Simulation summary

Task: estimate the r²SCAN result for LaAgOSe [P4/nmm, no. 129] (calculated at 300 K).
Answer: median speed of the phonons responsible for heat conduction along the hardest heat-flow direction 2.2 km/s and median relaxation time of heat-carrying phonons along the lowest-κ direction 8.7 ps

Q: What does r2SCAN+rVV10 give for C16H12CoN8 [P-1, no. 2]?
A: The exfoliation energy per unit area is 13.7 meV Å⁻², the E_exf per atom is 24 meV per atom, the monolayer ionization energy is 4.86 eV and the single-layer electron affinity is 3.32 eV.

Task: estimate the r2SCAN+rVV10 result for SnTeSe4 [P2/m, no. 10] (calculated at 300 K).
Answer: 3rd-order/2nd-order force ratio in percent for thermal displacements with classical statistics 17, percentage contribution of four-phonon processes to the scattering of heat-carrying phonons 7 and percentage of κ_lat carried by phonon coherences 4

Q: What does r²SCAN give for Ca3Y2Te2SeS2 [R3m, no. 160]?
A: The volumetric mass density is 4.43 g cm⁻³, the ΔE vs. competing phases is 53 meV per atom, the atomisation energy per atom is 4.83 eV atom⁻¹ and the DOS at EF is 0.15 per eV per atom.

Task: estimate the r2SCAN+U+rVV10 result for Ti3PoCl7 [P3m1].
Answer: net spin moment 0.27 μB/atom

Q: What does r2SCAN+rVV10 give for CsCmPo2 [R-3m]?
A: The EFG tensor eigenvalue Vzz for Cs is -8.33 ×10²¹ V/m², the cesium electric field gradient (EFG) asymmetry parameter is 0.00, the magnitude of the Cs quadrupole coupling constant is 0.690 MHz, the highest-frequency Cs NQR line is 0.148 MHz, the EFG tensor eigenvalue Vzz for Po is -1.15 ×10²¹ V/m² and the polonium electric field gradient (EFG) asymmetry parameter is 0.12.

Task: estimate the r²SCAN result for Li3HfV2S6 [C2/m, no. 12].
Answer: binding energy per atom relative to free atoms (SOC included) 4.69 eV atom⁻¹

Task: estimate the r2SCAN+U shifted to the HSE06 gap result for V3O4F2 [P-1].
Answer: calculated absorption onset relative to the band gap 0.08 eV, energy at which direct absorption first reaches 10 per micrometre 2.01 eV, α at 589 nm (direct transitions only) 17 per μm and ideal solar conversion efficiency of a 0.5 micron thick PV cell without phonon-assisted absorption 24.5 %

Task: estimate the r²SCAN result for langasite-type STGS.
Answer: shear modulus of elasticity 50.7 GPa, E 131 GPa, transverse contraction ratio 0.29, volumetric mass density 5.11 g cm⁻³, incompressibility K 105 GPa and universal anisotropic index 0.09
Experimentally, it has a density of 5.12 g/cm³ (langasite type, single crystal, 298 K).

Task: estimate the GW (G0W0 from r2SCAN) result for ZnAu2F8 [P21/c, no. 14].
Answer: calculated Eg 5.46 eV

Q: What does r2SCAN+D3(BJ) give for carbon dioxide-I?
A: The lowest optical-branch frequency at the BZ center (negative for an imaginary mode) is 73.44 1/cm.

Q: What does r²SCAN give for YScPd14 [P4/mmm, no. 123]?
A: The σ_abs/V for a small spherical nanoparticle in water at λ = 400–700 nm is 15 μm²/μm³ and the σ_abs/V for a small spherical nanoparticle in water at λ = 700–1350 nm is 5.1 μm²/μm³.

Task: estimate the r2SCAN+rVV10 result for Tl3SbS3 [R3m, no. 160].
Answer: volumetric mass density 7.13 g cm⁻³, ΔE vs. competing phases -8 meV per atom and atomisation energy per atom 3.15 eV atom⁻¹

Task: estimate the r²SCAN result for YPt7Sn2P2 [I4/mmm, no. 139] (remark: metallic, and in good metals electrons carry most of the heat).
Answer: B/G 2.95, speed of sound (longitudinal) 4.09 km/s, shear-wave speed cs 1.98 km/s, average sound speed v_avg 2.22 km/s, Debye characteristic temperature 247 K and κL,min 0.63 W/(m K)

Q: What does r²SCAN give for Zn4InGaO7 [P63/mmc]?
A: The highest longitudinal-optic (LO) polar mode frequency is 634 1/cm.

Task: estimate the HSE06 result for a missing Cu atom in Y3Cu3Sb4 [I-43d, no. 220].
Answer: transition level ε(0/-1) measured from the VBM 0.01 eV and transition level ε(0/-1) measured down from the CBM 0.61 eV

Task: estimate the r2SCAN+rVV10 result for nickel tungstate [P2/c, no. 13] (remark: not the ground state).
Answer: net spin moment 0.33 μB/atom

Q: What does MACE-MPA-0 (machine-learned potential) give for TlPrCdSe3 [Cmcm, no. 63]?
A: The formation energy is -1.08 eV atom⁻¹.

Task: estimate the LDA result for zinc-blende cadmium selenide [F-43m, no. 216] (-2% (110) biaxial strain).
Answer: mean atomic volume 27.0 Å³/atom
In experiments on unstrained CdSe (P63mc), the volume is 28.05 Å³/atom (diffraction).

Q: What does HSE06 give for a Pb atom occupying an Ag lattice site in Ti2Ag [I4/mmm, no. 139] (substituted fraction x = 1/9)?
A: The substitution energy E_sub is 0.04 eV.

Q: What does r2SCAN+U give for TlNiPuCl6 [P-31c, no. 163]?
A: The formation energy is -1.67 eV atom⁻¹.

Q: What does GW (G0W0 from HSE06) give for lead(IV) sulfide [Pnnm, no. 58]?
A: The calculated Eg is 1.33 eV.

Task: estimate the HSE06+BSE result for CsK2F3 [P-3m1, no. 164].
Answer: binding energy of the first direct exciton 1.423 eV, EX (lowest bright state) 6.454 eV and n(589 nm) with excitonic effects 1.557

Task: estimate the LDA result for KMgRhCl6 [P312, no. 149] (remark: doubtful: it includes the strain energy of another functional's geometry).
Answer: formation energy -1.54 eV atom⁻¹

Task: estimate the r2SCAN+rVV10 shifted to the HSE06 gap result for C12H4O2S5 [P-1].
Answer: calculated absorption onset relative to the band gap 0.42 eV, energy at which direct absorption first reaches 10 per micrometre 2.45 eV, α at 589 nm (direct transitions only) 0.17 per μm and ideal solar conversion efficiency of a 0.5 micron thick PV cell without phonon-assisted absorption 13.7 %

Task: estimate the r²SCAN result for Sr3LaRhO6 [R-3c, no. 167] (calculated at 600 K).
Answer: lattice contribution to the thermal conductivity 2.0 W/(m K), lattice thermal conductivity without isotope scattering 2.0 W/(m K), lattice thermal conductivity at a grain size of 100 nm 1.8 W/(m K), thermal diffusivity due to phonons 0.75 mm²/s, heat capacity at constant volume (Cv) 2.67 MJ/(m³ K) and anharmonic phonon line width in % of frequency (heat-capacity-weighted average) 4.9

Task: estimate the r2SCAN with HSE06 band edges result for a Br antisite on the O site in SrBiO2Br [Cmcm, no. 63] (in the growth limit that most favours this defect) (remark: further charges may be stable).
Answer: ΔEf(q = +1) with the Fermi energy at the VBM 0.41 eV, ΔEf(q = 0) with the Fermi energy at the VBM 3.39 eV and ΔEf(q = -1) with the Fermi energy at the VBM 6.54 eV

Q: What does r²SCAN give for BaRhRuO6 [P312, no. 149] (remark: may be too low, without LO-TO splitting)?
A: The frequency of the highest phonon mode is 657 1/cm.

Task: estimate the r2SCAN+U result for ZnNi3O4 [Cmmm, no. 65].
Answer: mean atomic volume 9.3 Å³/atom

Task: estimate the r2SCAN+D3(BJ) result for AgAsCO [P21/m, no. 11].
Answer: lowest optical-branch frequency at the BZ center (negative for an imaginary mode) 24.25 1/cm

Task: estimate the PBEsol result for titanite-type CaGe2O5 [C2/c] (at 16 GPa).
Answer: electron effective mass 0.37 m₀

Task: estimate the r²SCAN result for Ti8CoCu3 [P4/mmm, no. 123].
Answer: ρ × λ (worst axis) 62.1 ×10⁻¹⁶ Ω m²